Lattice constant a: calculated and measured

K3As (P63/mmc): calculated: DFT (PBEsol) 5.755 Å; DFT-LDA 5.626 Å | lab: 5.794 Å (hexagonal); 5.79 Å (DO18)
alpha-CsHF2: calculated: DFT (PBE) 6.261 Å | lab: 6.14 Å (α, 313 K)
GdNi2Si2 (I4/mmm): calculated: DFT (PBEsol) 3.944 Å | lab: 3.973 Å (polycrystal, 20 K, neutron powder diffraction)
MgSr (Pm-3m): calculated: DFT (PBEsol) 4.13 Å | lab: 3.9 Å (CsCl type); 3.908 Å (CsCl type); 3.91 Å (B2)
ZrVSi (P4/nmm): calculated: r2SCAN meta-GGA 3.679 Å; DFT (PBE) 3.687 Å | lab: 3.695 Å (PbFCl type)
cubic RbCdF3 (Pm-3m): calculated: DFT (PBE) 4.5 Å; HSE06 hybrid DFT 4.457 Å; r2SCAN meta-GGA 4.428 Å; DFT (PBEsol) 4.42 Å | lab: 4.398 Å (cubic perovskite, x-ray diffraction); 4.399 Å (cubic perovskite)
α-CuAlBr4 (P-42c): calculated: HSE06 hybrid DFT 5.975 Å | lab: 5.732 Å (single crystal, single-crystal X-ray diffraction)
α-N (Pa-3): calculated: HSE06+D3 5.545 Å; rev-vdW-DF2 5.503 Å | lab: 5.661 Å (α-N)
anti-CdCl2-type Cs2O: calculated: r2SCAN meta-GGA 4.204 Å; DFT (PBEsol) 4.125 Å | lab: 4.256 Å (anti-CdCl2 type, single crystal, single-crystal X-ray diffraction); 4.25 Å (anti-CdCl2 type)
TlSe-type KInS2 (I4/mcm): calculated: HSE06 hybrid DFT 7.875 Å; r2SCAN meta-GGA 7.812 Å | lab: 7.769 Å (TlSe type, 298 K)
CoF3 (R-3c): calculated: DFT (PBE) 5.075 Å; r2SCAN meta-GGA 4.924 Å | lab: 5.071 Å
U4Re7Si6 (Im-3m): calculated: r2SCAN meta-GGA 8.215 Å | lab: 8.224 Å (diffraction)